With PBE, we obtain for La3V2N7 [I4/mmm] a mass per unit volume of 6.59 g/cm³, a decomposition energy ΔEd (compound minus competing phases) of 231 meV/atom, an atomisation energy per atom of 6.00 eV atom⁻¹ and a D(EF) of 0.53 per eV per atom.
With r²SCAN, we obtain for P2O5 [P321] a mass per unit volume of 2.64 g/cm³ and an atomisation energy per atom of 5.05 eV atom⁻¹. Experimentally, P2O5 (M (rhombohedral), R3c) has a density of 2.379 g/cm³ (78 K, gas volumetry). Experimentally, P4O10 (amorphous) has a cohesive energy of 1626.8 kcal/mol, or 5.0389 eV per atom (atomization enthalpy at 298 K, thermochemical enthalpies).
With r²SCAN, we obtain for the (001) surface of BaSrPa2Ir4 [P21/m] a work function φ of 1.95 eV.
With GW (G0W0 from r²SCAN), we obtain for Te7SCl2 [Cm] (start: r²SCAN) a calculated energy gap of 1.51 eV.
Calculations on Sc2(SCN)4S [C2/m] with LDA yield a static k value of 10.0.
With r²SCAN with independent particles and HSE06's gap, at 589 nm, we obtain for BaTi(AsO4)2 [C2/m] a double refraction at 589 nm (if that is longer than the direct-gap wavelength) of 0.049 and a refractive index n at 589 nm (below the direct band gap) of 1.87.
Calculations on Sr2LaRuO6 [R-3] (ε_biax = -3% in the (11-20) plane) with PBE (remark: doubtful) yield a hole effective mass mh* harmonically averaged over directions of 3.236 mₑ.
Calculations on ordered Ti2Ge0.5Si0.5N [P-6m2] with r²SCAN yield a net spin moment of 0.00 μB/atom.
With PBEsol, we obtain for NaNCO [R3m] a compression modulus of 27 GPa.
With HSE06, we obtain for ordered K0.5Na0.5BF4 [R-3] a calculated energy gap of 10.22 eV.
Calculations on Rb4Pb3Sn [P-43n] with r²SCAN+rVV10 yield a mass per unit volume of 5.09 g/cm³, a decomposition energy ΔEd (compound minus competing phases) of 12 meV/atom and an atomisation energy per atom of 2.36 eV atom⁻¹.
With PBEsol, we obtain for NbRhCoAl [P4mm] a compression modulus of 219 GPa.
Calculations on Li2ZnAl2O5 [P2_1] with r²SCAN (remark: without LO-TO splitting) yield an ω_max(Γ) of 839 cm^-1.
Calculations on Tl3SbTe3 [R3m] (+4.5% shear deformation between [1-100] and [0001]) with PBEsol yield a calculated energy gap of 0.45 eV.
With r²SCAN+U, we obtain for Tl2CrCl5 [P4/mmm] a maximum on-site magnetic moment of 2.72 μ_B, a magnetization of 0.00 T and a min(E_non-FM) − EFM of -17 meV per magnetic atom.
With r²SCAN, we obtain for LuBi2O4Cl [P4/mmm] a volume of 16.5 Å³/atom. As measured, it has a volume of 16.18 Å³/atom (diffraction).
Calculations on WOSCl6 [C2] with r²SCAN yield a mass per unit volume of 3.07 g/cm³, a decomposition energy ΔEd (compound minus competing phases) of 44 meV/atom and an atomisation energy per atom of 3.37 eV atom⁻¹.
Calculations on BaSnF6 [R-3] with revPBE (remark: doubtful: it relaxed to a cell whose proportions differ from the given one's by over 8%) yield a calculated energy gap of 4.98 eV.
Calculations on Li2Pd(CO3)2 [P-1] (spin polarization neglected) with r²SCAN yield a ΔHf of -1.56 eV atom⁻¹.
Calculations on HfCuSi2 [P4/nmm] with r²SCAN yield a net spin moment of 0.00 μB/atom.
Calculations on Zr3CN2 [P-3m1] with PET-MAD-S 1.6 (machine-learned potential) yield a volume of 12.5 Å³/atom.
With r²SCAN, we obtain for Rb2OsO4 [Amm2] a ΔHf of -1.55 eV atom⁻¹.
With PBEsol, we obtain for CsCl-type TiRu a bulk resistivity at room temperature of 5.1 μΩ·cm.
With PW91, we obtain for Ca3SiN [Pm-3m] (fixed Ca3GeN cell) a D(E) averaged from about 0.2 eV below to about 0.2 eV above EF of 0.760 states/eV per atom.
Calculations on KFeSe2 [C2/c] with r²SCAN+rVV10 yield a maximum on-site magnetic moment of 3.31 μ_B, a magnetization of 0.00 T and a min(E_non-FM) − EFM of -489 meV per magnetic atom. In experiments on KFeSe2 (C2/c), the ordered moment is 3 μB (for Fe, moment perpendicular to chain).
With r²SCAN, we obtain for Cu4SnS5 [I-4m2] a volume of 19.1 Å³/atom.
Calculations on Cu2GeSe3 [P3] with r²SCAN yield a net spin moment of 0.00 μB/atom.
With HSE06, we obtain for YIO4 [P2/c] a net spin moment of 0.00 μB/atom.
Calculations on CuAg2Sn [Fm-3m] with LAK yield a D(E) averaged from about 0.2 eV below to about 0.2 eV above EF of 0.228 states/eV per atom and a ⟨vF⟩ of 11.91 10⁵ m/s.
Calculations on Cu2GaSiPS3 [Pmn2_1] with r²SCAN yield a shear modulus of 42 GPa and an E-modulus of 109 GPa.
With r²SCAN, we obtain for TiTaAg2 [P-6m2] (remark: doubtful) a ⟨vF⟩ of 2.991 10⁵ m/s.
Calculations on ordered KAl0.5In0.5Te2 [I-42m] with revPBE+SOC yield a conduction-band effective mass of 0.33 mₑ.